DFT results

Q: What does GGA-PBEsol give for hcp Sr?
A: The lowest optical phonon at the zone centre (negative if imaginary) is 40.68 cm⁻¹, the mean linear thermal expansion coefficient at 300 K is 22.04 10⁻⁶/K, the thermal expansion coefficient across the c axis at 300 K is 21.05 10⁻⁶/K, the thermal expansion coefficient along the c axis at 300 K is 24.01 10⁻⁶/K, the mean Grüneisen parameter at 300 K is 0.976 and the heat capacity at constant pressure at 300 K is 26.15 J/(mol K).
Experiment gives Sr (Fm-3m) a linear thermal expansion coefficient of 22.5 10⁻⁶/K (298 K, CRC Handbook value), a linear thermal expansion coefficient of 22.5 10⁻⁶/K (298 K), a Grüneisen parameter of 1 and a heat capacity of 26.8 J/(mol K) (298 K). Experiment gives Sr (fcc, Fm-3m) a linear thermal expansion coefficient of 23 10⁻⁶/K (293 K).

Task: estimate the PET-OMAD-S (machine-learned potential) result for tetragonal niobium arsenide NbAs [I41md].
Answer: lowest optical phonon at the zone centre (negative if imaginary) 139.4 cm⁻¹, mean linear thermal expansion coefficient at 300 K 7.626 10⁻⁶/K, mean Grüneisen parameter at 300 K 1.571, heat capacity at constant pressure at 300 K 46.58 J/(mol K) and entropy at 298.15 K 57.28 J/(mol K)
Measurements on it find a heat capacity of 46.08 J/(mol K) (Weyl semimetal phase, single crystal, 300 K, thermal relaxation calorimetry).

Task: estimate the GGA-PBEsol result for NiAs-type ScTe [P63/mmc].
Answer: lowest optical phonon at the zone centre (negative if imaginary) 120.0 cm⁻¹, mean linear thermal expansion coefficient at 300 K 12.01 10⁻⁶/K, thermal expansion coefficient across the c axis at 300 K 12.48 10⁻⁶/K, thermal expansion coefficient along the c axis at 300 K 11.05 10⁻⁶/K, mean Grüneisen parameter at 300 K 1.507 and heat capacity at constant pressure at 300 K 49.48 J/(mol K)

Task: estimate the PET-OMAD-S (machine-learned potential) result for scheelite SrWO4 [I41/a].
Answer: lowest optical phonon at the zone centre (negative if imaginary) 64.88 cm⁻¹, mean linear thermal expansion coefficient at 300 K 11.64 10⁻⁶/K, mean Grüneisen parameter at 300 K 1.083, heat capacity at constant pressure at 300 K 117.06 J/(mol K) and entropy at 298.15 K 144.00 J/(mol K)
As measured, SrWO4 (I41/a) has a linear thermal expansion coefficient of 13.21 10⁻⁶/K (along c, 303 K, quoted from Deshpande and Suryanarayana), a heat capacity of 125.5 J/(mol K) (298 K) and a standard entropy of 133.9 J/(mol K) (298 K).

Q: What does GGA-PBE give for antifluorite Mg2Ge [Fm-3m] (at 1.5 GPa)?
A: The lowest optical phonon at the zone centre (negative if imaginary) is 220.8 cm⁻¹, the mean linear thermal expansion coefficient at 300 K is 14.44 10⁻⁶/K, the mean Grüneisen parameter at 300 K is 1.366, the heat capacity at constant pressure at 300 K is 70.44 J/(mol K) and the entropy at 298.15 K is 88.14 J/(mol K).
In experiments on Mg2Ge (Fm-3m) at ambient pressure, the linear thermal expansion coefficient is 15 10⁻⁶/K (300 K, quoted from Chung et al.), the Grüneisen parameter is 1.38 (high-temperature value, thermal expansion), the heat capacity is 69.62 J/(mol K) (300 K) and the standard entropy is 20.67 cal/(mol K) (298 K).

Q: What does PET-OMAD-S (machine-learned potential) give for CuAu-ordered Ga0.5Al0.5N [P-4m2]?
A: The lowest optical phonon at the zone centre (negative if imaginary) is 245.2 cm⁻¹, the mean linear thermal expansion coefficient at 300 K is 3.544 10⁻⁶/K, the mean Grüneisen parameter at 300 K is 0.789, the heat capacity at constant pressure at 300 K is 33.46 J/(mol K) and the entropy at 298.15 K is 27.48 J/(mol K).

Task: estimate the GGA-PBEsol result for orthorhombic HInO2 [Pmn21].
Answer: lowest optical phonon at the zone centre (negative if imaginary) 99.41 cm⁻¹, mean linear thermal expansion coefficient at 300 K 6.859 10⁻⁶/K, mean Grüneisen parameter at 300 K 1.096, heat capacity at constant pressure at 300 K 62.00 J/(mol K) and entropy at 298.15 K 61.52 J/(mol K)

Task: estimate the GGA-PBEsol result for the indium nitride InN.
Answer: lowest optical phonon at the zone centre (negative if imaginary) 83.72 cm⁻¹, mean linear thermal expansion coefficient at 300 K 3.826 10⁻⁶/K, thermal expansion coefficient across the c axis at 300 K 3.916 10⁻⁶/K, thermal expansion coefficient along the c axis at 300 K 3.648 10⁻⁶/K, mean Grüneisen parameter at 300 K 0.737 and heat capacity at constant pressure at 300 K 39.32 J/(mol K)
Experimentally, InN (P63mc) has a linear thermal expansion coefficient of 3.8 10⁻⁶/K (wurtzite, 298 K), a linear thermal expansion coefficient of 3.75 10⁻⁶/K (wurtzite, in the basal plane, 260 K), a linear thermal expansion coefficient of 2.9 10⁻⁶/K (along c) and a heat capacity of 41.2 J/(mol K) (wurtzite, 300 K).

Q: What does GGA-PBEsol give for Ga3P2N [I-4m2]?
A: The lowest optical phonon at the zone centre (negative if imaginary) is 90.14 cm⁻¹, the mean linear thermal expansion coefficient at 300 K is 5.673 10⁻⁶/K, the mean Grüneisen parameter at 300 K is 0.857, the heat capacity at constant pressure at 300 K is 127.02 J/(mol K) and the entropy at 298.15 K is 144.24 J/(mol K).

Q: What does PET-OMAD-S (machine-learned potential) give for cubic ordered GaP0.25As0.75 [P-43m]?
A: The lowest optical phonon at the zone centre (negative if imaginary) is 70.20 cm⁻¹, the mean linear thermal expansion coefficient at 300 K is 6.079 10⁻⁶/K, the mean Grüneisen parameter at 300 K is 0.710, the heat capacity at constant pressure at 300 K is 46.20 J/(mol K) and the entropy at 298.15 K is 64.04 J/(mol K).

Task: estimate the PET-OMAD-S (machine-learned potential) result for AlB2-type YB2 (external pressure of 4 GPa).
Answer: lowest optical phonon at the zone centre (negative if imaginary) 354.6 cm⁻¹, mean linear thermal expansion coefficient at 300 K 4.758 10⁻⁶/K, thermal expansion coefficient across the c axis at 300 K 4.819 10⁻⁶/K, thermal expansion coefficient along the c axis at 300 K 4.634 10⁻⁶/K, mean Grüneisen parameter at 300 K 0.944 and heat capacity at constant pressure at 300 K 53.40 J/(mol K)
As measured, YB2 (AlB2 type, P6/mmm) at ambient pressure has a linear thermal expansion coefficient of 9.4 10⁻⁶/K (along a, 293 to 873 K) and a linear thermal expansion coefficient of 8.5 10⁻⁶/K (along c, 293 to 873 K). As measured, YB2 (P6/mmm) at ambient pressure has a linear thermal expansion coefficient of 9.4 10⁻⁶/K (in the basal plane, 300 to 900 K).

Q: What does GGA-PBEsol give for anatase (TiO2) (external pressure of 5 GPa)?
A: The lowest optical phonon at the zone centre (negative if imaginary) is 151.1 cm⁻¹, the mean linear thermal expansion coefficient at 300 K is 4.033 10⁻⁶/K, the mean Grüneisen parameter at 300 K is 0.831, the heat capacity at constant pressure at 300 K is 55.20 J/(mol K) and the entropy at 298.15 K is 50.55 J/(mol K).
When TiO2 (I41/amd) at ambient pressure is measured, the linear thermal expansion coefficient is 5.78 10⁻⁶/K (298.15 K, synchrotron powder X-ray diffraction). When TiO2 (anatase, I41/amd) at ambient pressure is measured, the heat capacity is 55.3 J/(mol K) (298.15 K) and the standard entropy is 49.92 J/(mol K) (298 K). When TiO2 (rutile, P42/mnm) at ambient pressure is measured, the Grüneisen parameter is 1.721 (298 K, thermal, from Hill average bulk modulus, ultrasonic pulse).

Q: What does GGA-PBEsol give for HgZnS2 [P3m1]?
A: The lowest optical phonon at the zone centre (negative if imaginary) is 36.92 cm⁻¹, the mean linear thermal expansion coefficient at 300 K is 4.217 10⁻⁶/K, the thermal expansion coefficient across the c axis at 300 K is 5.341 10⁻⁶/K, the mean Grüneisen parameter at 300 K is 0.479, the heat capacity at constant pressure at 300 K is 92.44 J/(mol K) and the entropy at 298.15 K is 148.04 J/(mol K).

Task: estimate the PET-OMAD-S (machine-learned potential) result for D022 TaAl3.
Answer: lowest optical phonon at the zone centre (negative if imaginary) 168.0 cm⁻¹, mean linear thermal expansion coefficient at 300 K 14.97 10⁻⁶/K, thermal expansion coefficient across the c axis at 300 K 14.55 10⁻⁶/K, thermal expansion coefficient along the c axis at 300 K 15.82 10⁻⁶/K, mean Grüneisen parameter at 300 K 2.329 and heat capacity at constant pressure at 300 K 91.44 J/(mol K)
In experiments on TaAl3 (I4/mmm), the linear thermal expansion coefficient is 11.7 10⁻⁶/K.

Task: estimate the PET-OMAD-S (machine-learned potential) result for tetragonal ZrH2.
Answer: lowest optical phonon at the zone centre (negative if imaginary) 1064 cm⁻¹, mean linear thermal expansion coefficient at 300 K 11.16 10⁻⁶/K, mean Grüneisen parameter at 300 K 2.255, heat capacity at constant pressure at 300 K 30.84 J/(mol K) and entropy at 298.15 K 35.16 J/(mol K)
Experimentally, it has a linear thermal expansion coefficient of 9.3 10⁻⁶/K (polycrystal, 297 to 573 K, X-ray diffraction), a heat capacity of 31 J/(mol K) (single crystal, 298 K) and a standard entropy of 35 J/(mol K) (single crystal, 298 K).

Task: estimate the PET-OMAD-S (machine-learned potential) result for fergusonite LaNbO4 [C2/c] (at 4 GPa).
Answer: lowest optical phonon at the zone centre (negative if imaginary) 72.52 cm⁻¹, mean linear thermal expansion coefficient at 300 K 5.474 10⁻⁶/K, mean Grüneisen parameter at 300 K 0.760, heat capacity at constant pressure at 300 K 119.46 J/(mol K) and entropy at 298.15 K 133.62 J/(mol K)
Experiment gives LaNbO4 (monoclinic fergusonite-type, C2/c) at ambient pressure a linear thermal expansion coefficient of 17.3 10⁻⁶/K (average below the monoclinic-tetragonal transition).